First-principles data

At the DFT (r2SCAN) level, monoclinic GaIrCa2O6 (C2/m) shows a calculated band-gap energy of 0.0 eV.
According to DFT (r2SCAN), the tetragonal Rh2PuSi2 (101) surface (I4/mmm) (Pu-terminated, with Rh beneath) has a WF of 2.4 eV.
According to DFT (r2SCAN), BaYAgF6 (P-31c) has a wavenumber ν̃ of the most intense IR line of 370 cm-1, an absolute infrared intensity of the most intense band of 783 km/mol, a total intensity of the IR-active modes of 2224 km/mol and a highest polar longitudinal optical phonon frequency of 459 cm-1.
According to r2SCAN+rVV10, monoclinic Rb2PoSe4 (C2/m) (remark: without LO-TO splitting) has a top zone-centre optical mode of 254 cm-1.
At the DFT (r2SCAN) level, MgCd3SSe3 (Cm) shows an a of 15.71 angstrom, a unit cell dimension b of 4.269 angstrom and a lattice parameter c of 7.369 angstrom.
According to optPBE-vdW, Cu3Au-type Ni3Pt ([110] axis strained uniaxially by +1.5%) has an electronic density of states near the Fermi level (within about 0.2 eV) of 1.681 states/eV per atom, an average v_F of 2.425 10⁵ m/s, a spin polarization near the Fermi level of -66.42 %, a highest spin magnetic moment among all atomic sites of 0.706 Bohr magnetons, an E_strained − E_unstrained of 1.862 meV/atom and a uniaxial tensile stress (negative in compression) of 3.168 GPa.
At the DFT (r2SCAN) level, hexagonal CuCaP (P63/mmc) shows a bulk modulus of 81 GPa.
At the DFT (r2SCAN) level, tetragonal SnPd2Mg (P4/mmm) shows a shear modulus μ of 39.5 GPa, a Young's modulus of 107 GPa, a Poisson's ratio ν of 0.36, a volumetric mass density of 8.80 g/cm^3, a modulus of hydrostatic compression of 124 GPa and a universal anisotropy index A^U of 1.4.
According to DFT (r2SCAN), HfH3 (Pm-3n) has a volumetric mass density of 11.05 g/cm^3, a decomposition energy (negative if stable) of 92 meV/atom, a cohesive energy (E_coh) of 3.68 eV per atom and a density of states at the Fermi energy of 0.18 per eV per atom.
According to DFT (r2SCAN), the orthorhombic Ta2As (100) surface (Pnnm) (terminated by half a layer of As, with TaAs beneath) has a tensile surface stress τ averaged over in-plane directions of 2.2 N/m.
At the r2SCAN+U level, orthorhombic CrFeCoO4 (Imma) (at a temperature of 600 K) shows an a-axis κ_ph within one 100 nm crystallite of 6.8 W/m-K, a phonon thermal conductivity in the b direction inside one 100 nm grain of 8.9 W/m-K and a phonon thermal conductivity in the c direction inside one 100 nm grain of 6.8 W/m-K.
At the DFT (r2SCAN) level, InGaSe3 (P63/mmc) shows a calculated band-gap energy of 0.0 eV.
According to DFT (r2SCAN), tetragonal SnAlSc6 (P4/mmm) (shear strain of +4.5% between the [001] and [100] directions) has an average nearest-neighbor distance of 3.068 angstrom, a minimum distance from Al to its nearest neighbors of 3.047 angstrom and a maximum first-shell bond length around aluminum of 3.186 angstrom.
According to DFT (PBEsol), monoclinic Na2K2CsH5 (C2/m) has a lowest optical-branch frequency at the BZ center (negative for an imaginary mode) of 34.13 cm-1.
At the hybrid DFT (HSE06) level, orthorhombic TlPS3 (Immm) shows a calculated minimum direct band gap of 2.892 eV and a median of the optical transition energies of 6.893 eV.
According to a dielectric-dependent hybrid with spin–orbit coupling, the Ba0.5Ca0.5Hf0.25Ti0.75O3/CaSnO3 interface, pseudomorphic on LSAT(001) (remark: this method failed a lab check: barrier for electrons) has a conduction band offset ΔE_c (positive if lower in Ba0.5Ca0.5Hf0.25Ti0.75O3) of 0.896 eV.
At the DFT (r2SCAN) level, chalcopyrite copper indium sulfide (I-42d) shows a ⟨ε_static⟩ of 12.2, an average polar phonon energy of 35 meV and a ⟨ħω_ph⟩ of 23 meV. In the lab, it shows a static permittivity of 10.2 (4.2 K, exciton series in photoluminescence).
According to DFT (r2SCAN), tetragonal Pt7Mn (I4/mmm) has a V/N of 15 A^3/atom.
According to r2SCAN+rVV10, I4/mmm Mn2Au(001) on Fm-3m VN(100) has a closest atomic contact across the interface of 1.91 angstrom.
According to hybrid DFT (HSE06), tetragonal FeCs3Br5 (I4/mcm) has a high-frequency dielectric constant ε_∞ of 2.88, a n of 1.70, a n_max − n_min of 0.019, a below-gap reflectance of 0.067 and an optical polarizability of 31.5 Å³ per formula unit.
At the r2SCAN with HSE06 band edges level, a phosphorus dopant on an arsenic site in monoclinic rhodium diarsenide (P21/c) (at (0.16, 0.13, 0.82), Wyckoff 4e, for the growth condition that minimizes the defect's E_f) shows a formation energy in the 0 charge state with the Fermi level at the valence band maximum of 0.04 eV.
At the r2SCAN with spin–orbit coupling level, electrons in cubic SnZr3O8 (P-43m) shows a thermopower at 600 K for a doping level of 1e+18 cm⁻³ of -781 μV K⁻¹, a thermopower at 600 K for a doping level of 1e+19 cm⁻³ of -583 μV K⁻¹, a thermopower at 600 K for a doping level of 1e+20 cm⁻³ of -388 μV K⁻¹ and a thermopower at 600 K for a doping level of 1e+21 cm⁻³ of -212 μV K⁻¹.
At the DFT (r2SCAN) level, tetragonal BiCdBaH (P4/nmm) shows an absorption edge at α = 10 μm⁻¹ of 1.752 eV, an optical reflectance for 589 nm light of 44.41 %, an index of refraction at 589 nm of 4.561, a 589 nm extinction coefficient of 1.376, an index of refraction at 193 nm of 0.893 and a 193 nm extinction coefficient of 1.631.
According to HSEsol, orthorhombic ordered ZnS0.5Se0.5 (Pmn21) has a calculated band-gap energy of 2.7 eV.